Calculated properties

crystal  symmetry  case  functional  remark  result  experimental value
ZrCuSiAs  P4/nmm  -  HSE06 + SOC  -  undoped Seebeck coefficient (600 K) -13 μV/K; undoped Seebeck coefficient (900 K) -17 μV/K  -
Sc3ZrO6  P21/m  -  r2SCAN meta-GGA  -  formation energy -3.7 eV per atom  -
NaO₃Sb  Cmcm  -  r2SCAN meta-GGA  -  longest distance from Sb to its first shell of neighbours 1.981 Å  -
Ag₆F₈Mg  R3̄  -  r2SCAN + SOC  The undoped crystal's own electrons and holes change the coefficient by 10 μV/K or more up to 10¹⁸ per cm³ at 600 K and up to 10²⁰ at 900 K, and the second set's often at heavier doping and lower temperature too. Those values, of which some even have their sign reversed, hang on the gap, and on giving electrons and holes the same relaxation time. r2SCAN usually makes a gap too narrow. HSE06 gives these bands a gap of 2.28 eV; The holes are so heavy that they may hop rather than move in bands, which the calculation assumes  undoped conductivity over relaxation time (a, 600 K) 0.0021 ×10¹⁸ per Ω m s; undoped conductivity over relaxation time (a, 900 K) 0.079 ×10¹⁸ per Ω m s; undoped conductivity over relaxation time (c, 600 K) 0.0019 ×10¹⁸ per Ω m s; undoped conductivity over relaxation time (c, 900 K) 0.069 ×10¹⁸ per Ω m s  -
BrCd₃I₂P  Pm  -1.5% uniaxial strain along [010]  DSH  -  calculated smallest direct gap 2.768 eV  -
Cs3Sr(BO3)2  P-3m1  -  r2SCAN meta-GGA  -  field gradient Vzz (Sr) 3.71 ×10²¹ V/m²; field gradient's asymmetry (Sr) 0.00; quadrupole coupling size (Sr) 27.3 MHz; highest NQR line (Sr) 4.56 MHz; field gradient Vzz (B) 2.64 ×10²¹ V/m²; field gradient's asymmetry (B) 0.00  -
YRhPdAu  Pmmm  -  r2SCAN meta-GGA  -  bulk modulus 147 GPa  -
CaFeTi(PO4)3  R3c  -  r2SCAN+U  -  largest spin moment within a sphere 4.03 μB; mean spin splitting in the top 1 eV of filled states 0.006 eV; mean spin splitting in the bottom 1 eV of empty states 0.003 eV; best other order less best altermagnet 6.1 meV per magnetic atom  -
Al₃Co  P6₃/mmc  -  HSE06 hybrid DFT  -  volume 14 Å³ per atom  -
Al₂Au₂Cu₃  C2/m  -  r2SCAN meta-GGA  -  shear modulus 45.7 GPa; Young's modulus 124 GPa; Poisson ratio 0.36; density 10.8 g/cm³; hydrostatic bulk modulus 145 GPa; universal anisotropy index 2.3  -
NbZn₄  Imma  -  r2SCAN meta-GGA  -  interband ε2 (3 eV) 12; interband ε2 (5 eV) 19  -
AgSbSr₂  R3̄m  -  TPSSh  doubtful: the step to a band edge, which was taken from another method's bands, may not hold here  calculated band gap 0.4 eV  -
PdSe(110) covered by IrO₂(101)  -  -  r2SCAN+rVV10 with HSE06 band edges  this method failed a lab check: a barrier's change between two metals on one substrate  electron barrier 0.15 eV; hole barrier 0.75 eV  -
Bi₂IO₄Y  P4/mmm  -  r2SCAN meta-GGA  -  volume 18 Å³ per atom  volume 18.14 Å³/atom (diffraction)
a-Ta₂O₅-HfO₂-Al₂O₃ (molar ratio 39.1:43.8:17.2)  -  -  r2SCAN+rVV10  a learned potential made the glass  mean Born charge (Al) 3.15 e; mean Born charge (Hf) 5.04 e; mean Born charge (O) -2.35 e; mean Born charge (Ta) 5.80 e  -
Ag₂F₄Zn  Pbam  -  r2SCAN shifted to the HSE06 gap  -  refractive index at 589 nm (along a) 1.75; refractive index at 589 nm (along b) 1.76; refractive index at 589 nm (along c) 1.77  -
Ca2Ni3CuSi2  P3m1  (10-10) surface, ending in half a plane of CaNi2 over CaNiCu and, on the other side, ending in half a plane of CaNi2 over 2 Si  r2SCAN meta-GGA  -  mean surface energy 1.73 J/m²; mean tensile surface stress averaged over directions 0.7 N/m  -
BiLi₃MnTe  R3̄m  -  HSE06 hybrid DFT  -  calculated least direct gap 1.51 eV  -
Ba₃In₂Rh₇  R3̄m  -  r2SCAN meta-GGA  -  formation energy -0.3 eV per atom  -
AlBaInTe₄  P4/nbm  neutral Al vacancy, Al-rich  r2SCAN+rVV10  -  formation energy 3.6 eV  -
La₂MoO₆  P2₁/c  -  r2SCAN meta-GGA  -  rms displacement along one axis at 298 K (La) 0.094 Å; rms displacement along one axis at 298 K (Mo) 0.085 Å; rms displacement along one axis at 298 K (O) 0.101 Å  -
InGaAs₂(100) [zincblende (110)] grown on AlGaAs₂(112) [zincblende (110)], coincidence cell 4  -  -  r2SCAN+rVV10  not checked against measurements  valence offset (film less substrate) 0.37 eV; conduction offset (film less substrate) -0.77 eV  -
HfPu₃S₈Tl₃  R3̄m  -  r2SCAN+rVV10  -  formation energy -1.6 eV per atom  -
Au₁₂CuPd₃  P4/mmm  -  r2SCAN meta-GGA  -  states at the Fermi level 0.35 per eV per atom  -